First-principles data

Calculations on BaCu6As2 (P4/mmm) with mBEEF (remark: doubtful: it includes the strain energy of another functional's geometry) yield a formation energy of -0.34 eV/atom.
With r2SCAN, we obtain for V5Fe4Co (#123) an interband ε2 (0.5 eV) of 125, an interband ε2 (0.75 eV) of 51, an interband ε2 (1 eV) of 30, an interband ε2 (1.25 eV) of 25, an interband ε2 (1.5 eV) of 25 and an interband ε2 (2 eV) of 20.
With r2SCAN, we obtain for Zr2Au2Ga3 (#63) a nearest neighbours (Ga–Ga) of 2.52 Å, a nearest neighbours (Au–Ga) of 2.62 Å, a nearest neighbours (Zr–Ga) of 2.86 Å and a nearest neighbours (Zr–Au) of 2.91 Å.
With r2SCAN+rVV10, we obtain for C12H20Cl8N2Ni3O2 (P-1) an elastic constant (C44) of 5.5 GPa, an elastic constant (C55) of 8.2 GPa, an elastic constant (C66) of 11.2 GPa, an elastic constant (C14) of 0.4 GPa, an elastic constant (C15) of 1.1 GPa and an elastic constant (C16) of -5.2 GPa.
Calculations on suolunite (Ca2Si2O5(OH)2·H2O) with r2SCAN yield a formation energy of -2.44 eV/atom.
Calculations on SrAlSn (#194) with r2SCAN yield an elastic constant (C11) of 99.1 GPa, an elastic constant (C12) of 29.2 GPa, an elastic constant (C13) of 25.5 GPa, an elastic constant (C33) of 46.7 GPa and an elastic constant (C44) of 36.0 GPa.
Calculations on MgCu2S2 (R-3m) with r2SCAN yield a lowest optical phonon at the zone centre (negative if imaginary) of 57.12 cm⁻¹.
With r2SCAN, we obtain for RbTcO2F4 (#113) a r2SCAN gap without the coupling of 2.93 eV.
With r2SCAN+U, we obtain for the (011) surface of AgMnPO4 (P-1) (ending in 2 O over 2 O and Ag2MnP2) a moment within spheres of topmost atoms (Mn) of 4.18 μB.
In the lab, InAs (F-43m) shows a volume of 27.79 Å³/atom (diffraction). Calculations on rock-salt InAs with PET-MAD-S 1.6 (machine-learned potential) yield a volume of 23.0 Å³/atom.
Calculations on V3Si (100) [Pm-3n]/MgO (100) [Fm-3m] with r2SCAN+rVV10 yield a shortest distance across of 1.99 Å and an interface dipole of 1.57 eV.
With r2SCAN, we obtain for Pd6ZnBi (#123) a colour CIELAB (L*) of 85, a colour CIELAB (a*) of 0.00, a colour CIELAB (b*) of 1 and a colour CIELAB (C*) of 1.
Calculations on SrMgSn (#62) with HSE06+SOC yield a undoped Seebeck coefficient (a, 300 K) of 22 μV/K, a undoped Seebeck coefficient (a, 600 K) of 44 μV/K, a undoped Seebeck coefficient (a, 900 K) of 44 μV/K, a undoped Seebeck coefficient (b, 300 K) of -44 μV/K, a undoped Seebeck coefficient (b, 600 K) of -94 μV/K and a undoped Seebeck coefficient (b, 900 K) of -111 μV/K.
With r2SCAN, we obtain for ZnIn4Ga (#97) a unscreened plasma energy of free electrons of 8.42 eV, a lowest plasmon of 11.51 eV, a plasmonic quality −ε1/ε2 at 633 nm of 2.3, a sunlight absorbed by an opaque piece of 10 %, a daylight through a 10 nm film of 12 % and a width of hyperbolic range of 0.00 eV.
Calculations on a (101)-oriented surface of ErTiSi (#129) (top layer half a layer of Si, then Ti) with r2SCAN yield an outer atoms move out from slab middle (Si) of -0.18 Å.
With r2SCAN, we obtain for the (102) surface of AgBS2 (I-42d) (ending in S over Ag2B2S2) a surface energy of 0.30 J/m2.
Calculations on negative charge carriers (e⁻) in AgPt2S4 (#10) with r2SCAN+SOC (remark: The undoped crystal's own electrons and holes change the coefficient by 10 μV/K or more up to 10¹⁸ per cm³ at 600 K and up to 10¹⁹ at 900 K, and the second set's often at heavier doping and lower temperature too. Those values hang on the gap, and on giving electrons and holes the same relaxation time. r2SCAN usually makes a gap too narrow. HSE06 gives these bands a gap of 1.12 eV) yield a highest power factor over relaxation time (300 K) of 7.1 ×10¹⁰ W/(m K² s), a highest power factor over relaxation time (600 K) of 24 ×10¹⁰ W/(m K² s) and a highest power factor over relaxation time (900 K) of 41 ×10¹⁰ W/(m K² s).
Calculations on Mn2TeS6 (C2/m) with r2SCAN+rVV10 yield a hole mass (at 2° from the normal to the ab plane) of 0.60 m_e, a hole mass (along b) of 1.7 m_e and a hole mass (at 2° from a) of 3.0 m_e.
With r2SCAN, we obtain for ZrIr2In7 (#139) a states at Fermi level with spin-orbit coupling of 0.33 per eV per atom.
Calculations on V_N in C18H6F6N2O4 (#14) with DD-RSH-CAM yield a transition level above valence band (+1/0) of 0.83 eV, a transition level below conduction band (+1/0) of 3.95 eV, a transition level above valence band (0/-1) of 3.63 eV and a transition level below conduction band (0/-1) of 1.15 eV.
Calculations on UCo4B4 (#137) with r2SCAN yield an interband ε2 (0.5 eV) of 46, an interband ε2 (0.75 eV) of 37, an interband ε2 (1 eV) of 36, an interband ε2 (1.25 eV) of 30, an interband ε2 (1.5 eV) of 28 and an interband ε2 (2 eV) of 28.
Calculations on BaSrMo2O6 (I4/mmm) with r2SCAN+U yield a field gradient Vzz (Ba) of -3.63 ×10²¹ V/m², a field gradient's asymmetry (Ba) of 0.00, a quadrupole coupling size (Ba) of 20.7 MHz, a highest NQR line (Ba) of 10.3 MHz, a field gradient Vzz (Sr) of -1.78 ×10²¹ V/m² and a field gradient's asymmetry (Sr) of 0.00.
Calculations on Sr6YMn(BO3)6 (#2) with r2SCAN+U shifted to the HSE06 gap yield an onset of direct absorption at 1 per μm of 3.87 eV, a calculated onset above band gap of 0.85 eV, an onset of direct absorption at 10 per μm of 4.05 eV, a direct absorption at 589 nm of 0.00 per μm and an efficiency of an ideal solar cell 0.5 μm thick by direct absorption of 0.2 %.
With HSE06, we obtain for SnTeSe4 (#10) a calculated layer band gap of 0.88 eV.
Calculations on SrCeN2 (#166) with r2SCAN yield a gap slope with pressure of -10.7 meV/GPa, a calculated gap slope with log volume of 1.33 eV, a calculated least direct gap slope with log volume of 4.49 eV and a hydrostatic bulk modulus of 124 GPa.
Calculations on CaMnFeF6 (#102) with HSE06 yield a sizes of the largest moments within atomic spheres (Mn) of 4.26 μB and a sizes of the largest moments within atomic spheres (Fe) of 3.48 μB.
With r2SCAN+rVV10, we obtain for a (100)-oriented surface of InSbS3 (#11) a surface energy of 0.35 J/m2.
With r2SCAN+rVV10, we obtain for the (101) surface of BaRhPb (Pnma) a work function of 2.42 eV.
With r2SCAN, we obtain for TiAgB (#63) (+1.2% biaxial strain in the (100) plane) a lowest optical phonon at the zone centre (negative if imaginary) of 139.8 cm⁻¹.
Calculations on NiAs-type TiAs (P63/mmc) (+1.5% shear strain between [11-20] and [1-100]) with MACE-MPA-0 (machine-learned potential) yield an energy relative to the unstrained cell of 0.933 meV/atom and a shear stress of 1.094 GPa.
With HSE06, we obtain for K2MgBeAs2 (Ibam) a calculated least direct gap of 2.04 eV and a calculated band gap with spin-orbit coupling of 1.92 eV.
Calculations on Au2Ga2Sn (#194) with r2SCAN yield a width of hyperbolic range of 0.00 eV and a mean interband ε2 from 800 to 2500 nm of 44.